DFT results

## Fm-3m SrS(100) deposited on Pbca PdS2(001)
r²SCAN+rVV10 with HSE06 band edges results
band offset VBM(SrS) − VBM(PdS2): -0.33 eV
band offset CBM(SrS) − CBM(PdS2): 2.18 eV

## Cs3P5S18Zr2 in Cc
r²SCAN+rVV10 shifted to the HSE06 gap results
photon energy at which the direct absorption coefficient reaches 1 μm⁻¹: 3.00 eV
theoretical absorption onset relative to the band gap: 0.09 eV
photon energy at which the direct absorption coefficient reaches 10 μm⁻¹: 3.54 eV
589 nm absorption coefficient due to k-conserving transitions: 0.00 per μm
ideal solar conversion efficiency of a 0.5 micron thick PV cell without phonon-assisted absorption: 4.7 %

## BCo4Pr in P6/mmm
r2SCAN results
optical reflectivity R at 450 nm: 54 %
optical reflectivity R at 550 nm: 57 %
optical reflectivity R at 633 nm: 58 %
optical reflectivity R at 650 nm: 59 %

## Ag4CaPd2 in I4/mmm
r2SCAN results
mean atomic volume: 18.5 Å³ per atom

## C3GeSi4 in I-42m
PBEsol on HSE06 bands + SOC results
remark: doubtful
direction-averaged μe at 300 K: 2496 cm²/(V s)
basal-plane electron mobility at 300 K: 2771 cm²/(V s)
c-axis electron mobility μn (300 K): 1948 cm²/(V s)
electron mobility parallel to the applied stress at 300 K: 1948 cm²/(V s)
average electron mobility perpendicular to the stress at 300 K: 2771 cm²/(V s)
μh (300 K, directional average): 199.7 cm²/(V s)

## BaNiPaS3 in Cmcm
r2SCAN results
electron effective mass mn* (density of states): 2.0 m₀
conduction band effective density of states Nc at 300 K: 7e+19 cm^-3
ΔE to next CB (same spin): 0.00 eV
hole effective mass: 2.0 m₀
effective hole mass for density of states calculations: 3.4 m₀
effective density of states in the valence band at 300 K: 1.6e+20 cm^-3

## Cr3SiTa2 in R-3m
r2SCAN results
worst-axis ρ0λ: 24.0 ×10⁻¹⁶ Ω m²

## wurtzite beryllium oxide, -3.6% [1-100] uniaxial strain
r2SCAN results
mean atomic volume: 6.7 Å³ per atom
experiment: unstrained BeO (P63mc): volume = 6.90 Å³/atom (diffraction)

## CrFeSiV in F-43m
r2SCAN results
free-carrier plasma frequency: 2.86 eV
RMS Fermi velocity: 2.60 ×10⁵ m/s
ρλ: 17.2 ×10⁻¹⁶ Ω m²
spin polarization P of the electric current: -100 %

## MnMoO6Sr2 in P2_1/c
r²SCAN+U results
rms displacement u_rms of Mo along [100] at T = 298 K: 0.062 Å
rms displacement of Mo along the b axis at 298 K: 0.063 Å
rms displacement of Mo along c at 298 K: 0.064 Å
rms displacement u_rms of O along [100] at T = 298 K: 0.093 Å
rms displacement of O along the b axis at 298 K: 0.099 Å
rms displacement of O along c at 298 K: 0.096 Å

## La2Hf2O7 in Cmc21, holes
r²SCAN + SOC results
remark: The holes are so heavy that they may hop rather than move in bands, which the calculation assumes
Seebeck coefficient at 600 K and a carrier concentration of 1e+18 cm⁻³: 799 uV/K
Seebeck coefficient at 600 K and a carrier concentration of 1e+19 cm⁻³: 600 uV/K
Seebeck coefficient at 600 K and a carrier concentration of 1e+20 cm⁻³: 403 uV/K
Seebeck coefficient at 600 K and a carrier concentration of 1e+21 cm⁻³: 210 uV/K

## CsCu3S2 in P-3m1
r²SCAN+rVV10 results
highest lattice vibrational frequency: 441 cm⁻¹
frequency of the uppermost LO branch as q → 0: 441 cm⁻¹
centroid of the phonon DOS: 168 cm⁻¹
Debye temperature θD from the average phonon frequency: 323 K
widest phononic band gap: 100 cm⁻¹
zero-point energy: 31.3 meV atom⁻¹